Within DFT (r2SCAN), ScTiGa (P4/nmm) is found to have a density of states N(E) averaged over approximately EF ± 0.4 eV of 0.810 states/eV per atom, an electron spin polarization in an energy window around EF of -0.05 % and a maximum local spin moment of 0.722 μ_B.
Within r2SCAN+rVV10, In2SnTe (I-42d) (at a temperature of 300 K) is found to have a κ_lat of 4.0 W/m-K, an isotopically pure lattice thermal conductivity of 4.0 W/m-K, a lattice thermal conductivity κL for 100 nm grains of 2.0 W/m-K, a thermal diffusivity α (lattice only) of 3.5 mm²/s, an isochoric volumetric heat capacity of 1.12 MJ/(m³ K) and a heat-capacity-weighted anharmonic phonon linewidth as a percentage of frequency of 2.0.
Within r2SCAN+rVV10, Rb3Nd2BiSe6 (C2/m) (remark: 4f levels left out) is found to have an energy above the hull (EAH) of 0.0 meV per atom and a ρ of 5.31 g/cm^3.
As measured, CuCrSnS4 (cubic, Fd-3m) has a density of 4.587 g/cm³ (X-ray density). Within DFT (r2SCAN), CuCrSnS4 (Imma) is found to have a shear modulus of 45.5 GPa, an E-modulus of 116 GPa, a Poisson's ratio (μ) of 0.28, a ρ of 4.55 g/cm^3, an inverse volume compressibility of 87.8 GPa and a universal elastic anisotropy (AU) of 0.27.
Co on Hg's site in Hg2BeTe3 (Cmc21) was studied in r2SCAN+rVV10 with HSE06 band edges, where its 0–0 transition energy for hole capture starting from charge state -1 equals 0.90 eV, its Franck-Condon shift dFC for capture of a hole by a center of charge -1 equals 0.16 eV, its avg. phonon energy (h⁺ capture at q = -1) equals 17 meV, its lower limit of the Huang-Rhys parameter for hole capture at q = -1 equals 9.3, its classical hole capture barrier (q = -1) equals 0.87 eV and its peak emission energy Eem for hole capture at charge -1 (if radiative) equals 0.74 eV.
a Pm-3m PrHg(110) contact on Ia-3 Dy2O3(110) was studied in r2SCAN+rVV10 with HSE06 band edges (remark: this method failed a lab check: a barrier's change between two metals on one substrate; 4f levels left out), where its n-SBH equals 1.05 eV and its p-SBH equals 4.45 eV.
Substitutional Er on the Pt site in PtS (P42/m) (Wyckoff position 2e at (0, 0, 0.25)) was studied in r2SCAN with HSE06 band edges (remark: 4f levels left out), where its trap level Et − Ev (+/0) equals 1.21 eV and its trap depth Ec − Et (+/0) equals 0.04 eV.
Mn2Pd3Al (P2/m) was studied in DFT (r2SCAN), where its bare plasma frequency ωpl equals 2.97 eV, its rms band velocity at the Fermi level equals 3.68 ×10⁵ m/s, its λ × ρ0 equals 23.4 ×10⁻¹⁶ Ω m², its smallest intraband plasma frequency equals 2.64 eV, its largest intraband plasma frequency equals 3.32 eV and its product of bulk resistivity and mean free path (ρ0λ) along the optimal axis equals 20.8 ×10⁻¹⁶ Ω m².
Within the RPA on formation and cohesion (on r2SCAN's orbitals), T2-MgAl2C2 (P-3m1) is found to have a RPA formation energy of -0.27 eV atom⁻¹ and an atomisation energy per atom within the random phase approximation (RPA) of 4.67 eV atom⁻¹.
Within DFT (r2SCAN), BaSr(SeO3)2 (R-3) is found to have a compression modulus of 49 GPa.
Within DFT (r2SCAN), Ag2Ga2Se3S (C2) is found to have an energy above the hull (EAH) of 2 meV per atom, a cohesive energy of 3.31 eV atom⁻¹ and a ρ of 5.42 g/cm^3.
NbSbO5 (C2/m) was studied in Boltzmann equation in the hybrid HSE06, where its coherence (tunnelling) conductivity normalised to total κL at 300 K (HSE06 + BTE) equals 4.00 %, its lattice thermal conductivity anisotropy ratio κ_max/κ_min at 300 K (BTE, HSE06) equals 2.91, its lowest principal lattice thermal conductivity (LTC) at 300 K from an HSE06 phonon BTE calculation equals 9.12 W/m-K, its HSE06-BTE average phonon linewidth normalized by frequency at 300 K equals 1.70 % and its directionally averaged HSE06 κL at 300 K equals 15.8 W/m-K.
Within hybrid DFT (HSE06), Cs2GeOS2 (C2/m) is found to have a calculated Eg^dir of 4.09 eV and a calculated Eg^SOC of 4.09 eV.
Within DFT (r2SCAN), CoPtB (Fdd2) is found to have a bare plasma frequency ωpl of 2.91 eV, an rms band velocity at the Fermi level of 2.60 ×10⁵ m/s, a λ × ρ0 of 18.5 ×10⁻¹⁶ Ω m², a smallest intraband plasma frequency of 2.86 eV, a largest intraband plasma frequency of 2.99 eV and a product of bulk resistivity and mean free path (ρ0λ) along the optimal axis of 16.7 ×10⁻¹⁶ Ω m².
Within a hybrid's calculation of manganese's light (HSE06 ΔSCF on r2SCAN+U's structure, scaled to measurement), orthorhombic CaHfO3 (Pnma) is found to have an emission energy Eem of Mn²⁺ of 2.023 eV.
A film with its surfaces parallel to the (110) planes of ScTiCo2 (approx. thickness 8 Å, Mg instead of the outermost Sc) was studied in DFT (r2SCAN), where its electron work function equals 4.25 eV.
Within DFT (r2SCAN), KGe3As3 (Pnma) is found to have a highest principal lattice thermal conductivity (LTC) at 300 K from an r2SCAN phonon BTE calculation of 5.09 W/m-K.
Within PET-OMAD-S (machine-learned potential), Sr3Tl2As4 (C2/m) is found to have a lowest Γ-point phonon frequency excluding acoustic modes (imaginary reported as negative) of 34.51 cm-1.
La2AlSn (Amm2) was studied in DFT (r2SCAN), where its calculated band gap equals 0.00 eV.
Ba2MnHfSe5 (Cmc21) was studied in r2SCAN+rVV10 (remark: without LO-TO splitting), where its ω_max(Γ) equals 269 cm-1.
Within WC, RbCsMgBrCl3 (I4mm) (remark: without LO-TO splitting) is found to have an ω_max(Γ) of 274 cm-1.
BaCa3Si10O6N12 (P1) was studied in DFT (r2SCAN), where its highest polar longitudinal optical phonon frequency equals 1235 cm-1.
Within DFT (r2SCAN), a dilute Sb impurity in NiSi (Pmmn) (remark: it replaces Si) is found to have a ΔH_sol at saturation of 2.21 eV and a misfit volume ΔV of 11.1 Å³ per solute atom.
Within DFT (r2SCAN), Ti5Co4Ag (P4/mmm) is found to have a reflectivity (450 nm) of 51 %, a reflectivity (550 nm) of 46 %, a reflectivity (633 nm) of 46 % and a reflectivity (650 nm) of 47 %.